{"compound": "monoclinic RbK₃Pt₂As₂", "space_group": "No. 6", "method": "r2SCAN+rVV10", "enthalpy of formation [eV atom⁻¹]": -0.5}
{"compound": "tetragonal ScZrCo₂", "space_group": "No. 123", "method": "r2SCAN meta-GGA", "enthalpy of formation [eV atom⁻¹]": -0.3}
{"compound": "trigonal La₃Al₂MoO₉", "space_group": "No. 164", "method": "r2SCAN+U", "enthalpy of formation [eV atom⁻¹]": -3.4}
{"compound": "Cu3AlSe4", "space_group": "I-42m", "method": "r2SCAN meta-GGA", "enthalpy of formation [eV atom⁻¹]": -0.5}
{"compound": "monoclinic GaIrSe₃", "space_group": "No. 12", "method": "r2SCAN+rVV10", "enthalpy of formation [eV atom⁻¹]": -0.5}
{"compound": "marcasite-type RuN₂", "method": "RPA@r2SCAN", "enthalpy of formation [eV atom⁻¹]": 0.5}
{"compound": "cubic Ba₄Ni", "space_group": "No. 221", "method": "r2SCAN meta-GGA", "enthalpy of formation [eV atom⁻¹]": 0.1}
{"compound": "NbMo2Al", "space_group": "P4122", "method": "r2SCAN meta-GGA", "enthalpy of formation [eV atom⁻¹]": -0.3}
{"compound": "triclinic Ag₃Au₄Sn₂", "space_group": "No. 2", "method": "r2SCAN meta-GGA", "enthalpy of formation [eV atom⁻¹]": 0.0}
{"compound": "antifluorite Mg2Ge", "space_group": "Fm-3m", "method": "HSE06 hybrid DFT", "enthalpy of formation [eV atom⁻¹]": -0.3, "expt.": "formation enthalpy -115.2 kJ/mol (cubic, 298 K)"}
{"compound": "RuPt5Al6", "space_group": "C2/m", "method": "SG4", "enthalpy of formation [eV atom⁻¹]": -0.9}
{"compound": "tetragonal Ru₂MnAl", "space_group": "No. 123", "method": "r2SCAN meta-GGA", "enthalpy of formation [eV atom⁻¹]": -0.5}
{"compound": "Sc4NiRu", "space_group": "P4/mmm", "method": "r2SCAN meta-GGA", "enthalpy of formation [eV atom⁻¹]": -0.4}
{"compound": "monoclinic BaAgBSe₃", "space_group": "No. 12", "method": "r2SCAN+rVV10", "enthalpy of formation [eV atom⁻¹]": -0.9}
{"compound": "trigonal CsLiAg₄Bi₂", "space_group": "No. 156", "method": "optPBE-vdW", "remark": "doubtful: it includes the strain energy of another functional's geometry", "enthalpy of formation [eV atom⁻¹]": -0.1}
{"compound": "BaLa2In2S7", "space_group": "Pbam", "method": "PBE+D3", "enthalpy of formation [eV atom⁻¹]": -1.6}
{"compound": "tetragonal AuAgCu₂", "space_group": "No. 123", "method": "LAK", "enthalpy of formation [eV atom⁻¹]": 0.0}
{"compound": "BiTeCl", "space_group": "P63mc", "method": "r2SCAN meta-GGA", "enthalpy of formation [eV atom⁻¹]": -0.7, "expt.": "formation enthalpy -165.2 kJ/mol (298 K, from decomposition vapour pressure data)"}
{"compound": "Sr2CaNpO6", "space_group": "P21/c", "method": "r2SCAN+U", "enthalpy of formation [eV atom⁻¹]": -3.3}
{"compound": "monoclinic AlYO₃", "space_group": "No. 11", "method": "N12", "remark": "doubtful: it includes the strain energy of another functional's geometry", "enthalpy of formation [eV atom⁻¹]": -2.8, "expt.": "AlYO3 (perovskite, Pnma): formation enthalpy -1813.4 kJ/mol (298 K)"}
{"compound": "BP0.892As0.108", "space_group": "F-43m", "system": "random alloy", "method": "r2SCAN meta-GGA", "enthalpy of formation [eV atom⁻¹]": -0.4}
{"compound": "orthorhombic Sr₂P", "space_group": "No. 64", "method": "r2SCAN+rVV10", "enthalpy of formation [eV atom⁻¹]": -1.0}
{"compound": "NbRu5Al4", "space_group": "P4/mmm", "method": "DFT-LDA", "remark": "doubtful: it includes the strain energy of another functional's geometry", "enthalpy of formation [eV atom⁻¹]": -0.6}
{"compound": "cubic NbRhCo₄", "space_group": "No. 216", "method": "r2SCAN+rVV10", "enthalpy of formation [eV atom⁻¹]": -0.2}
{"compound": "Sn3Si2Ge2C3", "space_group": "Cm", "method": "SG4", "enthalpy of formation [eV atom⁻¹]": 0.4}
{"compound": "monoclinic Hf₂GeSi₃", "space_group": "No. 5", "method": "r2SCAN meta-GGA", "enthalpy of formation [eV atom⁻¹]": -0.5}
{"compound": "BeZn3SeTe3", "space_group": "Pmm2", "method": "r2SCAN meta-GGA", "enthalpy of formation [eV atom⁻¹]": -0.6}
{"compound": "Cu2FeInSe4", "space_group": "I-42m", "method": "r2SCAN meta-GGA", "enthalpy of formation [eV atom⁻¹]": -0.4}
{"compound": "tetragonal Pd₂Ag₂Al", "space_group": "No. 139", "method": "r2SCAN meta-GGA", "enthalpy of formation [eV atom⁻¹]": -0.5}
{"compound": "tetragonal HfTaMo₂", "space_group": "No. 123", "method": "r2SCAN meta-GGA", "enthalpy of formation [eV atom⁻¹]": -0.1}
{"compound": "orthorhombic SrIr₂Zn₃", "space_group": "No. 63", "method": "r2SCAN meta-GGA", "enthalpy of formation [eV atom⁻¹]": -0.4}
{"compound": "ZrCo2P2", "space_group": "I4/mmm", "method": "SOGGA", "enthalpy of formation [eV atom⁻¹]": -1.1}